Nb4Al (I4/mmm, No. 139) by DFT-r2SCAN -> shear modulus 45 GPa, Young's modulus of elasticity 123 GPa
Sc2O2Se (P-3m1, No. 164) by DFT-r2SCAN -> ρ 4.66 g/cm3, energy above the convex hull of competing phases 11 meV per atom, atomisation energy per atom 6.46 eV atom⁻¹
Ti4C3N (Pm-3m, No. 221) by PET-OMAD-S (machine-learned potential) -> compression modulus 262 GPa
Co2Ni2H (P-3m1, No. 164) by DFT-r2SCAN -> computed band-gap energy 0.00 eV
Na2Ca2Br3Cl3 (R3, No. 146) by a switching path (energies and Berry phases in r²SCAN) -> intrinsic coercive field 17.5 MV/cm
galena (PbS) (Fm-3m) by DFT-PBEsol -> average volume per atom 25.6 Å^3/atom; vs observed: volume = 25.98 Å³/atom (200 K, diffraction)
Mn4CdO8 (C2/m, No. 12) by DFT-PBE -> ρ 4.686 g/cm3, nearest-neighbor distance averaged over all atoms 1.962 angstrom, unit-cell parameter a 10.01 angstrom, unit cell dimension b 5.856 angstrom, lattice constant c 6.482 angstrom, β (conventional cell) 120.8 deg
MoTi2N3 (I4/mmm, No. 139), in the ZrTi2N3 lattice by DFT-r2SCAN (remark: doubtful) -> ab-plane unscreened plasma frequency 7.093 eV